Computed values

| Formula | Symmetry | Case | Functional | Cell volume per atom [Å³/atom] | measured |
|---|---|---|---|---|---|
| OsRuTe4 | P2/m | - | DFT-r2SCAN | 23.1 | - |
| OsTe2 | Pa-3 | - | MS2 | 21.6 | volume = 21.81 Å³/atom (diffraction) |
| Au2BiCd | P-6m2 | - | DFT-r2SCAN | 23.6 | - |
| Al4Au4Ba | I4/m | NM calculation | DFT-r2SCAN | 21.2 | - |
| O3Pr2Se2Ti2 | I4/mmm | - | DFT-r2SCAN | 17.4 | - |
| As3Sc2Ti2 | I213 | - | DFT-r2SCAN | 17.6 | - |
| CaGa2Pr3 | P-3m1 | - | DFT-r2SCAN | 28.3 | - |
| AlGaN2 | R-3m | [0001] axis strained uniaxially by -0.8% | DFT-PBE | 9.0 | - |
| W3Ir2B13 | P-6m2 | - | DFT-r2SCAN | 8.9 | - |
| CuGe2Ti | P4/nmm | - | r2SCAN+rVV10 | 14.7 | - |
| GeLa2N4Zn | P21/m | - | DFT-r2SCAN | 14.0 | - |
| Nb3CN2 | P-3m1 | - | DFT-PBE | 11.0 | - |
| germanium | - | - | GFN1-xTB (tight binding) | 24.4 | volume = 22.63 Å³/atom (diffraction) |
| copper(II) telluride | F-43m | - | r2SCAN+rVV10 | 24.5 | CuTe (Pmmn): volume = 22.45 Å³/atom (diffraction) |
| Mg17Sr2 | R-3m | - | DFT-r2SCAN | 25.8 | Mg17Sr2 (P63/mmc): volume = 26.19 Å³/atom (diffraction) |
| S2TlY | R-3m | - | DFT (LDA) | 24.2 | - |
| CsSnCl3 | R3c | - | r2SCAN+rVV10 | 33.6 | CsSnCl3 (Pm-3m): volume = 33.35 Å³/atom (diffraction) |
| CuIr | P4/mmm | - | DFT-PBEsol | 12.9 | - |
| MgSe3Zn2 | I-4m2 | - | WC | 24.2 | - |
| monoclinic Cr3S4 | - | - | DFT-PBE | 16.0 | volume = 15.71 Å³/atom (diffraction) |
| copper aluminum telluride | P-4m2 | - | DFT-r2SCAN | 27.4 | - |
| Mo | Im-3m | +0.8% biaxial strain in the (001) plane | DFT-r2SCAN | 15.8 | unstrained Mo (Im-3m): volume = 15.59 Å³/atom (diffraction) |
| Cs2AuSbCl6 | Fm-3m | - | r2SCAN+rVV10 | 29.8 | - |
| NaBa2Au3 | Cmmm | - | DFT-r2SCAN | 29.1 | - |
| niobium dioxide | Pbca | - | DFT-r2SCAN | 11.7 | NbO2 (I41/a): volume = 11.72 Å³/atom (diffraction) |
| stannite Cu2ZnSiTe4 | I-42m | - | r2SCAN+rVV10 | 26.2 | - |
| LiS2Sb | Pna21 | - | DFT-r2SCAN | 21.0 | - |
| body-centered cubic sodium | - | - | EAM (force field) | 39.5 | volume = 37.71 Å³/atom (5 K, diffraction) |
| Mg2Au5 | C2/m | - | DFT-r2SCAN | 17.3 | - |
| Cs3O2Rb | R3m | - | DFT-HSE06 | 35.9 | - |
| AlBaGeH | P3m1 | (0001) biaxial strain, ε = -1% | DFT-r2SCAN | 21.2 | unstrained AlBaGeH (P3m1): volume = 21.32 Å³/atom (300 K, diffraction) |
| rock-salt AgBr | Fm-3m | at 4 GPa | GFN1-xTB (tight binding) | 23.6 | AgBr (Fm-3m) at ambient pressure: volume = 24.04 Å³/atom (diffraction) |